Computed values

| Compound | Space group | Case | Theory | Remark | Result | lab value |
|---|---|---|---|---|---|---|
| AgHgS | Cmcm | - | r2SCAN meta-GGA | doubtful: it relaxed to a cell whose proportions differ from the given one's by over 8% | mean density of states in a window of roughly ±0.2 eV centred on EF 0.329 states/eV per atom | - |
| TiPt₃ | I4/mmm, no. 139 | - | DFT (PBE) | - | mean atomic volume 15.4 Å3/atom | TiPt3 (P-3m1): volume 14.61 Å³/atom (diffraction) |
| Sr₂ClF₃ | P3̄m1, no. 164 | - | r2SCAN meta-GGA | - | mean atomic volume 17.5 Å3/atom | - |
| C | Fd-3m | -0.8% uniaxial strain along [001] | DFT (PBEsol) | - | lowest zone-center optical phonon frequency (negative if imaginary) 1316 1/cm; isotropic average of the lattice thermal conductivity tensor at 300 K 2443 W m⁻¹ K⁻¹; κ_lat ⊥ c at 300 K 2452 W m⁻¹ K⁻¹; c-axis lattice thermal conductivity at 300 K 2424 W m⁻¹ K⁻¹; isotropic average of the lattice thermal conductivity tensor at 300 K in the absence of isotopic disorder 3348 W m⁻¹ K⁻¹ | unstrained C (Fd-3m): thermal conductivity 2200 W/(m K) (300 K); unstrained C (diamond, Fd-3m): thermal conductivity 2000 W/(m K) (293 K) |
| zinc-blende InP | - | -1% uniaxial strain along [111] | GW (G0W0 from PBE) | - | calculated minimum direct band gap 1.277 eV | unstrained InP (zinc blende, F-43m): band gap 1.34 eV (300 K) |
| LaIO₄ | Cc, no. 9 | - | r2SCAN+rVV10 | - | formation enthalpy -1.88 eV per atom | - |
| perovskite KTaO₃ | - | -2.4% biaxial strain in the (001) plane | DFT (PBEsol) | - | lowest zone-center optical phonon frequency (negative if imaginary) -148.5 1/cm | - |
| L12 ScAl3 | Pm-3m | +1.6% biaxial strain in the (111) plane | DFT (PBE) | - | calculated band gap 0.00 eV | - |